First-principles data

With DFT-r2SCAN, we obtain for tetragonal Heusler Rh₂MnSb (112) a surface energy of 1.15 J/m².
Calculations on the (310) surface of Ba3Ta4O12 (space group Im-3m) (ending in 3 O (out of 4 O) over Ba2Ta2O2) with DFT-r2SCAN yield a work function of 2.80 eV.
Calculations on monoclinic ScZrTe₄ (space group #10) with r2SCAN+D4 yield a sliding energy barrier of 3.57 meV/Å² and a sliding energy barrier (higher value if there are two interlayer gaps) of 3.57 meV/Å².
With DFT-r2SCAN, we obtain for Ti2CoSi2 (space group P4/mbm) (remark: metallic, and in good metals electrons carry most of the heat) a ratio of bulk modulus to shear modulus of 1.44, a speed of longitudinal sound waves of 8.13 km s⁻¹, a transverse sound velocity of 4.88 km s⁻¹, a Debye-averaged speed of sound of 5.40 km s⁻¹, a Debye temperature of 674 K and a minimum lattice thermal conductivity κ_min of 1.7 W m⁻¹ K⁻¹.
Calculations on cubic Ag₅Al₃Se₆I₂ (space group #217) with DFT-HSE06 yield a calculated direct gap Eg^dir of 2.01 eV.
With r2SCAN+U, we obtain for the (010) surface of BaVAs2O8 (space group P21/c) (ending in O over O, As and O) an energy of occupied surface states above the valence band maximum of 0.26 eV, an offset of the empty surface band minimum below the bulk CBM of 0.17 eV and an isotropic part of the surface stress tensor (positive for tension) of 0.3 N/m.
Calculations on YPd2Sn (space group Fm-3m) with PET-MAD-S 1.6 (machine-learned potential) yield a V/N of 19.3 Å^3/atom. As measured, it has a volume of 18.96 Å³/atom (diffraction).
Calculations on the N(Te) defect in monoclinic CuGaTeSe (space group #9) (Δμ at the growth limit of lowest defect ΔHf) with r2SCAN+rVV10 with HSE06 band edges yield a formation energy ΔEf with the Fermi level at the center of the bandgap of 2.01 eV.
Calculations on rhombohedral LaAu₄In₃ (space group #166) with DFT-r2SCAN yield a shortest Au–In bond length of 2.80 Å and a shortest La–Au bond length of 3.16 Å.
Calculations on trigonal AgUBr₆ (space group #162) with r2SCAN+rVV10 yield a U-projected spin moment magnitude from a calculation with spin-orbit coupling of 1.10 μB and a net μ_spin (SOC) of 0.94 μB per formula unit.
Calculations on monoclinic GaAsS₄ (space group #14) with r2SCAN+rVV10 yield a V/N of 24.2 Å^3/atom.
With r2SCAN shifted to the HSE06 gap, we obtain for Ra2Al2O5 (space group Ima2) a long-wavelength index of refraction of 1.91, a high-frequency dielectric constant of 3.65, a n(589 nm) of 1.94, a Δn (long-wavelength limit) of 0.030, a birefringence value (Δn) at λ = 589 nm of 0.032 and a Vd of 38.
Calculations on orthorhombic Ca₅Se₄S (001) (space group #71) (outermost layer a half-occupied layer of CaSe, subsurface CaSe, CaSe and CaS, from the bulk band edges) with r2SCAN+rVV10 yield a surface ionisation energy of 5.05 eV.
Calculations on TlBi2Cl7 (space group P-1) with r2SCAN+rVV10 yield a phonon cutoff frequency of 286 1/cm, a highest Γ-point LO phonon wavenumber of 284 1/cm, a mean phonon frequency of 124 1/cm, a Debye temperature θD from the average phonon frequency of 239 K, a largest gap in the phonon spectrum of 0 1/cm and a vibrational energy at 0 K of 23.1 meV/atom.
With PBEsol+DMFT, we obtain for tetragonal Rh₃Ni (space group #139) a calculated band gap of 0.00 eV.
Calculations on Ir-193 Mossbauer data on monoclinic V₂Ir₃Pt₃ (space group #6) with DFT-r2SCAN yield an average isomer shift relative to Ir metal of 0.32 mm/s.
With DFT-r2SCAN, we obtain for tetragonal Sr₂Pd₃CuGe₄ (space group #115) an average Bader charge of Sr of 1.41 e, an average Bader charge of Pd of -0.75 e, an average Bader charge of Cu of -0.14 e and an average Bader charge of Ge of -0.11 e.
Calculations on the (001) surface of Ca4IrCu (space group C2/c) (8.0 Å film) with r2SCAN+D3(BJ)-ATM+SOC (remark: doubtful: it includes the strain energy of another functional's geometry) yield a surface energy of 0.82 J/m².
Calculations on tetragonal Fe₂SiO₅ (space group #141) with DFT-r2SCAN yield a maximum magnetic moment on an individual atom of 3.92 μB, a magnetization of 0.00 T and a min(E_non-FM) − EFM of -118 meV per magnetic atom.
Calculations on a Pt(111) contact to SnS₂ monolayer with r2SCAN+rVV10 yield a work per unit area to rigidly separate the interface of 1.62 J/m², an out-of-plane spacing between the 2D layer and the electrode of 2.06 Å, a contact work function of 5.86 eV and a vacuum level change (sheet-covered minus bare surface) of -0.665 eV.
With DFT-r2SCAN, we obtain for CaLaAlS4 (space group P21/m) a reciprocal of the direction-averaged inverse hole effective mass of 0.675 m0.
Calculations on trigonal sodium hexahydroxyplatinate (Na₂Pt(OH)₆) (space group #147) with r2SCAN+rVV10 yield a magnetic moment of 0.00 μB per atom.
With DFT-r2SCAN, we obtain for tetragonal RuIrPdPt (space group #99) a 5d orbital population per Pt atom (occupied states) of 8.9 and an occupied Pt 5d band centre relative to EF of -3.66 eV.
Calculations on CuGaP2Cl4 (space group Ccce) with r2SCAN+rVV10 yield a V/N of 24.3 Å^3/atom. In experiments on it, the volume is 24.62 Å³/atom (100 K, diffraction).
With PBE0, we obtain for tetragonal KNaMg₂As₂ (space group #99) a calculated band gap of 2.27 eV.
With DFT-HSE06, we obtain for MgCoO3 (space group Pnma) a calculated direct gap Eg^dir of 1.57 eV.
With r2SCAN with spin–orbit coupling, we obtain for monoclinic KMnVBr₆ (space group #15) a μ_orb of V (spins ∥ b) of -0.027 μB.
With r2SCAN+rVV10, we obtain for amorphous Hf58Sc23Al19 oxide (remark: a learned potential made the glass) a harmonic lattice specific heat CV at 500 K of 0.417 J/(g K) and a harmonic lattice specific heat CV at 600 K of 0.432 J/(g K).
Calculations on rhombohedral SrAgTiTaO₆ (space group #146) with DD-r2SCANH with spin-orbit coupling yield a calculated band gap of 3.59 eV.
Calculations on the As(S) defect in monoclinic ZnP₂S₆ (space group #15) (at (0.15, 0.44, 0.58), Wyckoff 8f, defect E_form minimized over allowed chemical potentials) with r2SCAN with HSE06 band edges yield a formation energy at the VBM for charge state +1 of 1.25 eV, a formation energy at the VBM for charge state 0 of 1.87 eV and a formation energy at the VBM for charge state -1 of 3.36 eV.
With DFT-r2SCAN, we obtain for YPd2Au4 (space group I4/mmm) an interband contribution to ε2 at 3 eV of 9.2 and an interband contribution to ε2 at 5 eV of 6.1.
Calculations on tetragonal MgAg₂SnTe₄ (space group #82) (+2.4% [100] uniaxial strain) with DFT-r2SCAN yield a lowest zone-center optical phonon frequency (negative if imaginary) of 27.72 1/cm.